Computed values

In experiments on unstrained RuO2 (P42/mnm), the volume is 10.45 Å³/atom (diffraction). We ran DFT-HSE06 on rutile-type RuO2 (biaxially strained by -1.5% in the (110) plane) and found that its cell volume per atom is 10.0 A^3/atom.

We ran DFT-r2SCAN on AlInAu3 (P21/m, #11) and found that its Au-5d N(E_F) per eV per Au atom is 0.071, its In-5s N(E_F) per eV per In atom is 0.14, its In-5p N(E_F) per eV per In atom is 0.28 and its Al-3p N(E_F) per eV per Al atom is 0.24.